Calculated properties

Crystal & Space group & Functional & Remark & Formation energy per atom [eV/atom] & expt. \\
\hline
tetragonal CaZnSi$_2$N$_4$ & No. 82 & WC & - & -1.02 & - \\
triclinic Fe$_2$GaVO$_6$ & No. 1 & r²SCAN+U & - & -2.00 & - \\
D024 ZrPd$_3$ & No. 194 & r2SCAN & - & -0.85 & formation enthalpy = -337.6 kJ/mol (powder, direct synthesis calorimetry) \\
tetragonal Ag$_2$ZnGeTe$_4$ & No. 82 & MS1 & doubtful: it includes the strain energy of another functional's geometry & -0.18 & - \\
rhombohedral H$_4$SnNCl$_3$ & No. 146 & rVV10 & doubtful: it includes the strain energy of another functional's geometry & -0.82 & - \\
tetragonal Ag$_5$F$_4$Br & No. 87 & PBEsol & - & -0.77 & - \\
InCu7O4 & C2/m & r2SCAN & - & -0.51 & - \\
monoclinic PtTa$_2$Te$_6$ & No. 12 & rev-vdW-DF2 & - & -0.33 & - \\
Ni3Au2Al2 & R-3m & r2SCAN & - & -0.32 & - \\
Ag2Cr2O7 & P-1 & r2SCAN & - & -1.38 & formation enthalpy = -1218 kJ/mol, or -1.148 eV/atom (298 K) \\
Cr4SiSe8 & F-43m & r2SCAN & - & -0.72 & - \\
hexagonal Sr$_2$Mg$_6$Ag$_3$ & No. 189 & r2SCAN & - & -0.11 & - \\
orthorhombic Sr$_3$Pd$_3$Ga$_2$Sn & No. 44 & SevenNet-l3i5 (machine-learned potential) & - & -0.66 & - \\
Ti2Br5Cl & Amm2 & r²SCAN+D3(BJ) & - & -1.69 & - \\
rhombohedral In$_4$AlAsSb$_4$ & No. 160 & PBEsol & - & -0.09 & - \\
monoclinic Y$_2$CuAgSn$_2$ & No. 6 & r2SCAN & - & -0.64 & - \\
trigonal Si$_3$BN$_5$ & No. 147 & r2SCAN & - & -1.24 & - \\
orthorhombic MgCdZnSe$_3$ & No. 44 & r²SCAN+D3(BJ) & doubtful: it includes the strain energy of another functional's geometry & -0.99 & - \\
trigonal InAlPAs & No. 156 & PET-OMat-S (machine-learned potential) & - & -0.34 & - \\
orthorhombic KNaCe$_2$S$_4$ & No. 74 & r²SCAN+rVV10 & - & -2.09 & - \\
Zr3O2S & P63/mmc & OFR2 & doubtful: it includes the strain energy of another functional's geometry & -2.15 & - \\
tetragonal HfTiNi$_2$Cu$_2$Al$_2$ & No. 115 & r2SCAN & - & -0.50 & - \\
tetragonal MgTi$_5$Co$_4$ & No. 123 & r2SCAN & - & -0.27 & - \\
monoclinic ZnNi$_3$S$_4$ & No. 5 & r²SCAN+rVV10 & - & -0.52 & - \\
trigonal MoRe$_3$B$_4$ & No. 156 & r2SCAN & - & -0.13 & - \\
monoclinic Zn$_2$Mn$_3$O$_8$ & No. 12 & r²SCAN+U & - & -1.83 & - \\
monoclinic Na$_3$PuHf$_2$Te$_6$ & No. 12 & r²SCAN+rVV10 & - & -1.11 & - \\
tetragonal Cu$_2$ZnGaS$_4$ & No. 121 & r2SCAN & - & -0.67 & - \\
Ti12CoZn3 & P4/mmm & r2SCAN & - & -0.07 & - \\
monoclinic Bi$_3$CmS$_6$ & No. 11 & r²SCAN+rVV10 & - & -0.90 & - \\
monoclinic ScIn$_4$Cl$_7$ & No. 12 & r²SCAN+rVV10 & - & -1.48 & - \\
orthorhombic Ti$_5$Mg$_3$ & No. 65 & PBEsol & - & 0.20 & - \\